SrCuSeF [P4/nmm], +2% [110] uniaxial strain, lateral dimensions fixed
functional: HISS
calculated minimum direct band gap: 2.850 eV
E(ε) − E(0): 2.188 meV/atom
uniaxial stress (tension positive): 1.865 GPa
lab value: SrCuSeF (P4/nmm): optical gap 2.8 eV (at an unstated temperature, by optical transmission, on a film)

KNa2H3 [Immm]
functional: LDA
calculated minimum direct band gap: 2.761 eV

calcium fluorotitanate [Fm-3m]
functional: r2SCAN
calculated minimum direct band gap: 5.361 eV

Mg2ZnS3 [P-3m1], fixed Mg2ZnSe3 cell
functional: HSE06
calculated minimum direct band gap: 2.877 eV

NaLuAg2Cl6 [R3], at 6 GPa
functional: RS-DDH
calculated minimum direct band gap: 5.179 eV

ZrAuIn [F-43m]
functional: MN12-SX
calculated minimum direct band gap: 1.099 eV

Al3SbO7 [R3m], on the lattice of Al3PO7
functional: GW (G0W0 from HSE06)
calculated minimum direct band gap: 4.865 eV

MgCd3Te4 [I-42m], +1.5% biaxial strain in the (110) plane, other dimensions held
functional: r2SCAN
calculated minimum direct band gap: 1.465 eV

Rb2WO2F4 [C2/m]
functional: HSE06
calculated minimum direct band gap: 4.271 eV

Pb5S2SeTe2 [C2/m]
functional: r²SCAN+rVV10
calculated minimum direct band gap: 0.806 eV

Tl2CdGeO4 [I-4]
functional: LDA
calculated minimum direct band gap: 2.043 eV

Sr2AuAsO6 [C2/m]
functional: r2SCAN
calculated minimum direct band gap: 1.933 eV

nickel thiophosphate [C2/m]
functional: rev-vdW-DF2
calculated minimum direct band gap: 0.623 eV
lab value: band gap 1.8 eV (monoclinic layered, single crystal, spectroscopic ellipsometry)

LaGaOTe2 [Pca2_1]
functional: Hartree-Fock
calculated minimum direct band gap: 6.477 eV

CsNa2Sb [R-3m]
functional: HSE06
calculated minimum direct band gap: 0.850 eV
directional harmonic mean hole mass ⟨1/m_h*⟩⁻¹: 0.309 mₑ

BaSrYSbO6 [I-4]
functional: HSE06
calculated minimum direct band gap: 5.725 eV